Calculated properties

formula  space group  system  functional  result  measured
BaS2  C2/c  -  r2SCAN+rVV10, quasi-harmonic to first order, at constant pressure  heat capacity at constant pressure at 300 K (r2SCAN) 70.5 J/(mol K)  -
corundum-type indium sulfide (In2S3)  -  -  PET-OMAD-S (machine-learned potential)  lowest q = 0 optical phonon frequency ν_opt (minus sign if imaginary) 59.69 1/cm; directionally averaged linear coefficient of thermal expansion (CTE) at 300 K 9.885 ×10⁻⁶ K⁻¹; thermodynamic Grüneisen parameter γth at 300 K 1.302; isobaric heat capacity at 300 K 116.80 J/(mol K); entropy at 298.15 K 163.80 J/(mol K)  In2S3 (I41/amd): heat capacity = 118 J/(mol K) (298.15 K, evaluated compilation), standard entropy = 163.6 J/(mol K) (298.15 K); In2S3 (tetragonal beta, ordered-vacancy defect spinel, I41/amd): linear thermal expansion coefficient = 11.7 10⁻⁶/K (in the basal plane, 309 to 704 K, temperature-dependent synchrotron powder XRD)
NaAu2Si2  I4/mmm, tetragonal  -  PBEsol, quasi-harmonic to first order, at constant pressure, with the electrons' part, if any  isobaric heat capacity Cp at 300 K (PBEsol) 121.5 J/(mol K)  -
rock salt magnesium selenide (MgSe)  Fm-3m, cubic  -  PET-OMAD-S (machine-learned potential)  directionally averaged linear coefficient of thermal expansion (CTE) at 300 K 19.73 ×10⁻⁶ K⁻¹; thermodynamic Grüneisen parameter γth at 300 K 1.929; isobaric heat capacity at 300 K 48.76 J/(mol K); entropy at 298.15 K 67.26 J/(mol K)  heat capacity = 47.98 J/(mol K) (rock salt, 298 K), standard entropy = 62.76 J/(mol K) (rock salt, 298 K)
GaAl2N3  I-4m2  -  DFT (PBEsol)  lowest q = 0 optical phonon frequency ν_opt (minus sign if imaginary) 210.6 1/cm; directionally averaged linear coefficient of thermal expansion (CTE) at 300 K 3.345 ×10⁻⁶ K⁻¹; thermodynamic Grüneisen parameter γth at 300 K 0.798; isobaric heat capacity at 300 K 96.84 J/(mol K); entropy at 298.15 K 74.10 J/(mol K)  -
NbBi4  P4/mcc  -  a learned potential, harmonic, at constant volume, on a structure that the potential relaxed and DFT didn't  harmonic vibrational heat capacity at T = 298 K using a machine-learning force field (MLFF) 122.5 J/(mol K)  -
cubic boron arsenide (BAs)  -  -  DFT (PBEsol)  directionally averaged linear coefficient of thermal expansion (CTE) at 300 K 3.974 ×10⁻⁶ K⁻¹; thermodynamic Grüneisen parameter γth at 300 K 0.805; isobaric heat capacity at 300 K 34.36 J/(mol K); entropy at 298.15 K 31.52 J/(mol K)  linear thermal expansion coefficient = 3.6 10⁻⁶/K (298 K, X-ray and neutron diffraction), Grüneisen parameter = 0.84 (300 K, from expansion and specific heat), heat capacity = 32.382 J/(mol K) (298.15 K), standard entropy = 31.5 J/(mol K) (298 K)
Zr2TaB6  R-3m  -  DFT (PBEsol)  directionally averaged linear coefficient of thermal expansion (CTE) at 300 K 4.943 ×10⁻⁶ K⁻¹; thermodynamic Grüneisen parameter γth at 300 K 1.460; isobaric heat capacity at 300 K 146.07 J/(mol K); entropy at 298.15 K 115.02 J/(mol K)  -
C14 Laves phase ZrRe2  -  -  PBEsol with the coupling to phonons  Sommerfeld constant γ 10.69 mJ/(mol K²)  Sommerfeld coefficient = 12.9 mJ/(mol K²) (at low temperatures, from the heat capacity, on a polycrystal)
Ta3Sb2  R-3m  -  PET-OMAD, quasi-harmonic to first order, at constant pressure (on a structure that the potential relaxed and DFT didn't)  constant-pressure heat capacity at 300 K from a machine-learning potential 122.0 J/(mol K)  -
chalcopyrite silver aluminum telluride (AgAlTe2)  -  -  DFT (PBEsol)  directionally averaged linear coefficient of thermal expansion (CTE) at 300 K 5.427 ×10⁻⁶ K⁻¹; thermodynamic Grüneisen parameter γth at 300 K 0.622; isobaric heat capacity at 300 K 94.68 J/(mol K); entropy at 298.15 K 166.32 J/(mol K)  -
TiSnTe  P4/nmm, tetragonal  -  a learned potential, harmonic, on a structure that the potential relaxed and DFT didn't  upper-to-lower edge frequency ratio of the lowest phonon band gap (machine-learning potential, 1 if no gap) 1.12; ZPE (MLIP) 27.0 meV atom⁻¹; vibrational entropy at 298 K by a learned potential 109.2 J/(mol K)  -
BaNi4Sb4  Cmcm, orthorhombic  element: Ba  a learned potential, harmonic, at constant volume, on a structure that the potential relaxed and DFT didn't  harmonic vibrational heat capacity at T = 298 K using a machine-learning force field (MLFF) 216.0 J/(mol K)  -
CuBO2  I-42d, tetragonal  -  PBEsol, harmonic  ω_upper/ω_lower for the first phonon band gap (PBEsol, 1 if none) 1; PBEsol zero-point energy 91.1 meV atom⁻¹; PBEsol vibrational entropy S_vib at 298 K 66.0 J/(mol K)  -
Rb4I3Br  Pm-3m  -  a learned potential, quasi-harmonic to first order, at constant pressure, on a structure that the potential relaxed and DFT didn't  constant-pressure heat capacity at 300 K from a machine-learning potential 206.4 J/(mol K)  -
chalcopyrite lithium gallium telluride (LiGaTe2)  -  -  DFT (PBEsol)  lowest q = 0 optical phonon frequency ν_opt (minus sign if imaginary) 41.83 1/cm; directionally averaged linear coefficient of thermal expansion (CTE) at 300 K 9.294 ×10⁻⁶ K⁻¹; thermodynamic Grüneisen parameter γth at 300 K 0.622; isobaric heat capacity at 300 K 93.48 J/(mol K); entropy at 298.15 K 154.04 J/(mol K)  linear thermal expansion coefficient = 9.8 10⁻⁶/K (chalcopyrite, 303 to 563 K, variable-temperature powder XRD)
Heusler YAu2In  -  -  DFT (PBEsol)  lowest q = 0 optical phonon frequency ν_opt (minus sign if imaginary) 69.35 1/cm; directionally averaged linear coefficient of thermal expansion (CTE) at 300 K 15.29 ×10⁻⁶ K⁻¹; thermodynamic Grüneisen parameter γth at 300 K 2.425; isobaric heat capacity at 300 K 102.16 J/(mol K); entropy at 298.15 K 196.92 J/(mol K)  -
Mg3CdTe4  Cm, monoclinic  -  PET-OMAD-S (machine-learned potential)  directionally averaged linear coefficient of thermal expansion (CTE) at 300 K 3.068 ×10⁻⁶ K⁻¹; thermodynamic Grüneisen parameter γth at 300 K 0.287; isobaric heat capacity at 300 K 189.84 J/(mol K); entropy at 298.15 K 332.96 J/(mol K)  -
GeSi9  I-4m2, tetragonal  temperature: 300  self-consistent phonons (a learned potential corrected by r2SCAN, on DFT's structure as the potential relaxed it when warm)  vibrational free energy at 300 K from SCPH with an r2SCAN-corrected potential 32.1 meV atom⁻¹; SCPH vibrational entropy S_vib at 300 K (r2SCAN-corrected potential) 201 J/(mol K); temperature above which the structure is dynamically stable by SCPH with a machine-learning potential corrected to r2SCAN 0.0 K; degree of anharmonicity σ at 300 K from SCPH with a machine-learned potential corrected to r2SCAN, neglecting zero-point vibrations 0.14  -
B2AlN3  P3m1, trigonal  -  DFT (PBEsol)  lowest q = 0 optical phonon frequency ν_opt (minus sign if imaginary) 233.6 1/cm; directionally averaged linear coefficient of thermal expansion (CTE) at 300 K 3.034 ×10⁻⁶ K⁻¹; in-plane (⊥ c) coefficient of linear thermal expansion at 300 K 3.917 ×10⁻⁶ K⁻¹; c-axis coefficient of thermal expansion (CTE) at 300 K 1.268 ×10⁻⁶ K⁻¹; thermodynamic Grüneisen parameter γth at 300 K 1.000; isobaric heat capacity at 300 K 69.72 J/(mol K)  -
cadmium pyrovanadate (Cd2V2O7)  P-31m, trigonal  -  a learned potential, harmonic, at constant volume, on a structure that the potential relaxed and DFT didn't  harmonic vibrational heat capacity at T = 298 K using a machine-learning force field (MLFF) 208 J/(mol K)  Cd2V2O7 (C2/m): heat capacity = 223 J/(mol K) (320 K, differential scanning calorimetry)
TmIr3B2  P6/mmm, hexagonal  -  r2SCAN, harmonic  upper bound over lower bound of the lowest forbidden phonon frequency range (DFT-r2SCAN, 1 if there is none) 1; zero-point energy EZP from r2SCAN phonons 43.8 meV atom⁻¹; vibrational entropy S_vib at 298 K (r2SCAN) 193.8 J/(mol K)  -
Cs2Li3I5  C2/m, monoclinic  element: Li  PET-MAD, harmonic (on a structure that the potential relaxed and DFT didn't)  upper-to-lower edge frequency ratio of the lowest phonon band gap (machine-learning potential, 1 if no gap) 1.42; ZPE (MLIP) 19.7 meV atom⁻¹; vibrational entropy at 298 K by a learned potential 511 J/(mol K); harmonic vibrational heat capacity at T = 298 K using a machine-learning force field (MLFF) 240 J/(mol K); Li phonon band center (MLIP) 229 1/cm; one-dimensional root-mean-square displacement of lithium at 298 K (MLIP) 0.256 Å  -
Al4SbP3  P-43m, cubic  -  PET-OMAD-S (machine-learned potential)  directionally averaged linear coefficient of thermal expansion (CTE) at 300 K 3.341 ×10⁻⁶ K⁻¹; thermodynamic Grüneisen parameter γth at 300 K 0.459; isobaric heat capacity at 300 K 171.20 J/(mol K); entropy at 298.15 K 197.20 J/(mol K)  -